First-principles data

| formula | symmetry | system | functional | result | measured |
|---|---|---|---|---|---|
| SrMg2BiSb | P3m1 | - | r2SCAN+rVV10 shifted to the HSE06 gap | ordinary refractive index at 589 nm 3.87; index of refraction for c-polarized light (589 nm) 3.93 | - |
| Ni(NO$_3$)$_2$ | R$\bar{3}$ | - | r2SCAN+U | number of 3d electrons per nickel atom in filled states 8.2; occupied Ni 3d band centre relative to the VBM -2.82 eV; number of 2p electrons per nitrogen atom in filled states 1.8; occupied N 2p band centre relative to the VBM -8.15 eV; number of 2p electrons per oxygen atom in filled states 4.5; occupied O 2p band centre relative to the VBM -3.67 eV | - |
| InAl2NP2 | I-4m2 | - | DFT-PBEsol | m$_e$* 0.08 m₀ | - |
| Ni4PdPt | Pmmm | - | DFT-r2SCAN | principal EFG component V$_{zz}$ at the Pd site -1.91 ×10²¹ V/m²; size of the Pd NMR quadrupolar coupling C$_Q$ 30.4 MHz; maximum palladium nuclear quadrupole resonance (NQR) frequency 8.94 MHz | - |
| Mg16Al12F | Cm | - | DFT-r2SCAN | Bader partial charge averaged over Mg sites 1.38 e; Bader partial charge averaged over Al sites -1.75 e; Bader partial charge averaged over F sites -1.11 e | - |
| La$_6$Ag$_2$N | P2$_1$/c | - | DFT-r2SCAN | principal EFG component V$_{zz}$ at the Ag site 8.16 ×10²¹ V/m²; quadrupole asymmetry parameter for silver 0.25; principal EFG component V$_{zz}$ at the N site 0.72 ×10²¹ V/m²; quadrupole asymmetry parameter for nitrogen 0.91; size of the N NMR quadrupolar coupling C$_Q$ 0.356 MHz; maximum nitrogen nuclear quadrupole resonance (NQR) frequency 0.348 MHz | - |
| Sr$_2$Sn$_3$O$_8$ | C2/m | - | DFT (LDA) | m$_e$* 0.34 m₀ | - |
| Hg3CdSSeTe2 | Cm | - | PET-MAD-S 1.6 (machine-learned potential) | average volume per atom 31.4 Å³ per atom | - |
| cubic LaAlO$_3$ | Pm$\bar{3}$m | - | DFT-r2SCAN | average volume per atom 10.8 Å³ per atom | volume = 11.08 Å³/atom (diffraction) |
| C13H14O2S2 | P-1 | - | r2SCAN+rVV10 | number of 2p electrons per carbon atom in filled states 2.8; occupied C 2p band centre relative to the VBM -5.00 eV; number of 1s electrons per hydrogen atom in filled states 0.7; occupied H 1s band centre relative to the VBM -5.52 eV; number of 2p electrons per oxygen atom in filled states 4.6; occupied O 2p band centre relative to the VBM -3.51 eV | - |
| Y$_2$Fe$_4$Co$_{13}$ | R3m | - | r2SCAN with spin–orbit coupling | spin magnetisation 1.53 T | - |
| Ac6MnSi2S14 | P3 | - | r2SCAN+rVV10 | Curie-Weiss temperature θ$_{CW}$ -3.0 K | - |
| Hf$_4$CoPdP$_2$ | Pm | - | DFT-r2SCAN | Fermi-level density of states g(E$_F$) in the presence of SOC 0.51 per eV per atom | - |
| GeAs$_3$ | R$\bar{3}$m | temperature: 300, bands: hse06, doping: 20 | Boltzmann transport with scattering in proportion to the density of states (r2SCAN's bands fitted to HSE06's, with spin-orbit coupling) | Seebeck coefficient at 300 K and an electron concentration of 10²⁰ cm⁻³ with a scattering rate proportional to the density of states 11 μV K⁻¹; Seebeck coefficient at 300 K and a hole concentration of 10²⁰ cm⁻³ (scattering rate proportional to the DOS) 44 μV K⁻¹ | - |
| Pb2Hg2SSeTe2 | Cmm2 | - | PET-OMAD-S (machine-learned potential) | lowest zone-center optical phonon frequency (negative if imaginary) 13.89 cm^-1 | - |
| TiNb$_3$S$_6$ | P6$_3$22 | - | DFT-HSE06 | largest magnitude of the magnetisation integrated over one Ti-centred atomic sphere 0.81 μB | - |